## Rb2CaNpTe4 in P2/m
r2SCAN+rVV10 results
normalized first moment of the occupied Te 5s projected density of states about the VBM: -9.92 eV
occupation n_5p per Te atom: 4.9
normalized first moment of the occupied Te 5p projected density of states about the VBM: -1.50 eV

## BiCdVO5 in Pna2_1
r²SCAN results
average volume of bismuth atoms by Bader partitioning: 19.2 Å3
average volume of cadmium atoms by Bader partitioning: 15.2 Å3
average volume of vanadium atoms by Bader partitioning: 7.4 Å3
average volume of oxygen atoms by Bader partitioning: 14.6 Å3

## LiNdGe2 in Pnma
r²SCAN results
closest Ge–Ge contact distance: 2.51 Å
closest Li–Ge contact distance: 2.57 Å
closest Nd–Ge contact distance: 3.08 Å

## MgCN2 (magnesium cyanamide) in R-3m, cerium on the magnesium site
HSE06 results
E(+2/+1) - E_VBM: 0.32 eV
E_CBM - E(+2/+1): 4.76 eV

## Ra(OH)Br in Pnma
r²SCAN results
Vzz at the Ra nucleus: 22.9 ×10²¹ V/m²
quadrupole asymmetry parameter for radium: 0.65
Vzz at the O nucleus: 13.9 ×10²¹ V/m²
quadrupole asymmetry parameter for oxygen: 0.05
size of the O NMR quadrupolar coupling CQ: 8.60 MHz
highest ν_NQR(O): 2.58 MHz

## β-GaS in P63/mmc, at 300 K
r2SCAN+rVV10 results
lattice thermal conductivity κL in the a direction: 41 W/(m·K)
lattice thermal conductivity κl in the b direction: 41 W/(m·K)
lattice thermal conductivity κl in the c direction: 3.0 W/(m·K)
experiment: thermal conductivity = 10 W/(m K) (single crystal, in the basal plane, 295 K, steady-state heat flow)

## YMo2Si2C in P4/mmm
r²SCAN results
interband ε2 at 3 eV: 16
interband ε2 at 5 eV: 10

## Ta2TiNi in P4mm, on the lattice of Zr2TiNi
r²SCAN results
computed band gap Eg: 0.0 eV

## Sr2Cu2Au in C2/m
r²SCAN results
CIELAB lightness: 78
CIE a*: 1
b* value: 4
chroma in the CIE L*a*b* colour space: 5

## cubic SrZrO3(110)/GaAs(110)
r2SCAN+rVV10 with HSE06 band edges results
barrier height for holes going from the film to the substrate: -3.16 eV
barrier height for electrons going from the substrate to the film: 0.384 eV

## LiBH4·H2O(010) surface in P2_1/c, outermost layer 2 H, subsurface O
r2SCAN+rVV10 results
surface energy per unit area: 0.2 J m-2

## Sr4LaMn5O15 in C2/m
r2SCAN+U results
modulus of rigidity: 122 GPa
E-modulus: 299 GPa
Poisson's ratio (μ): 0.23
calculated density: 5.96 g/cm³
modulus of hydrostatic compression: 182 GPa
universal anisotropy factor AU: 0.02

## CaAl2Te4 in I422
PBEsol results
average volume per atom: 30 Å3/atom

## Cu5InF8 in R-3m
SCAN results
density of states within about 0.4 eV of the Fermi energy: 0.935 states/eV per atom

## YRhWO6 in P21/c
r²SCAN results
calculated density: 7.39 g/cm³
decomposition energy ΔEd (compound minus competing phases): 3 meV per atom
cohesive energy: 6.27 eV atom⁻¹

## YSbSe3 in P2_1/m, antimony antisite on the selenium site, on the 2e position, fractional coordinates 0.42, 0.25, 0.34
r2SCAN+rVV10 with HSE06 band edges results
emission linewidth at room temperature for electron capture by the 0 charge state: 0.26 eV

## V4O2HF7 in P1
PBEsol results
formation energy per atom: -2.4 eV atom⁻¹

## iron metagermanate clinopyroxene in C2/c
r2SCAN+U results
square root of the per-axis mean-square displacement (MSD) of Fe at 0 K: 0.043 Å
square root of the per-axis mean-square displacement (MSD) of Ge at 0 K: 0.035 Å
square root of the per-axis mean-square displacement (MSD) of O at 0 K: 0.056 Å

## AgSbSe2 (silver antimony selenide) in I4_1/amd, recoil-free γ-ray resonance absorption by antimony-121
r²SCAN results
δ(Sb) relative to InSb: -6.10 mm/s
quadrupole asymmetry parameter for antimony: 0.00

## Zn2InSn2 in P4/mbm
r²SCAN results
spectral reflectance R(λ) at 450 nm: 89 %
spectral reflectance R(λ) at 550 nm: 88 %
spectral reflectance R(λ) at 633 nm: 88 %
spectral reflectance R(λ) at 650 nm: 88 %

## Ca2H2O2ClBr in P3m1, using the Pb2H2O2ClBr cell parameters
PBEsol results
lowest ω_opt(Γ) (< 0 if imaginary): 44.49 1/cm
average high-frequency dielectric constant: 2.951
zero-frequency electronic refractive index (directional average): 1.718
birefringence (ne − no): -0.025

## Cd2B2O5 in P-1
HSE06 results
electronic part of the relative permittivity (εel): 3.09
refractive index n: 1.76
birefringence: 0.100
reflectivity below the band gap: 0.075
clamped-ion polarisability: 10.3 Å³ per formula unit

## C12H10CrO3S in P21
r2SCAN+rVV10 results
energy separation ΔE to the next valence band: 0.00 eV

## Ta2Pd3 in I4/mmm
r²SCAN results
closest Ta–Pd contact distance: 2.77 Å
closest Pd–Pd contact distance: 2.82 Å

## Pd3Bi(221) surface in Pmma
r²SCAN results
electron work function: 4.5 eV

## Zr2CoNiPb2 in P-4m2
MACE-MPA-0 (machine-learned potential) results
lowest ω_opt(Γ) (< 0 if imaginary): 80.87 1/cm

## Sc3Ni8Zn in R3m
r²SCAN results
closest Ni–Ni contact distance: 2.37 Å
closest Sc–Ni contact distance: 2.71 Å
closest Ni–Zn contact distance: 2.74 Å

## BaGa2Se2S2 in Cccm, T/K = 600
r2SCAN+rVV10 results
lattice thermal conductivity κL in the a direction: 2.8 W/(m·K)
lattice thermal conductivity κl in the b direction: 1.2 W/(m·K)
lattice thermal conductivity κl in the c direction: 1.0 W/(m·K)

## TiPtGe(110)/tetragonal PbTiO3(100)
r2SCAN+rVV10 with HSE06 band edges results
barrier height for holes going from the film to the substrate: 2.10 eV
barrier height for electrons going from the substrate to the film: 0.74 eV

## Y2Mn3Si5 in Cm
r²SCAN results
spontaneous magnetization: 0.003 T
spin polarisation at the Fermi level: -8 %

## CuGaOS in P2_1/c, dysprosium on the copper site, at the defect's most favorable μ limit
r2SCAN with HSE06 band edges results
remark: further charges may be stable
defect formation energy of the +2 charge state for EF at the valence band edge: 2.91 eV
defect formation energy of the +1 charge state for EF at the valence band edge: 4.13 eV
defect formation energy of the 0 charge state for EF at the valence band edge: 5.43 eV

## Cu2HgSnTe2S2 in Fmm2
r2SCAN + SOC results
remark: The undoped crystal's own electrons and holes change the coefficient by 10 μV/K or more up to 10²⁰ per cm³ at 300 K, up to 10²⁰ at 600 K and up to 10²¹ at 900 K, and the second set's often at heavier doping and lower temperature too. Those values, of which some even have their sign reversed, hang on the overlap, and on giving electrons and holes the same relaxation time. r2SCAN can close a real gap. HSE06 gives these bands a gap of 0.23 eV
intrinsic electron or hole concentration at room temperature: 3.8e+19 cm⁻³
intrinsic electron or hole concentration at 600 K: 5.9e+19 cm⁻³
intrinsic electron or hole concentration at 900 K: 9.4e+19 cm⁻³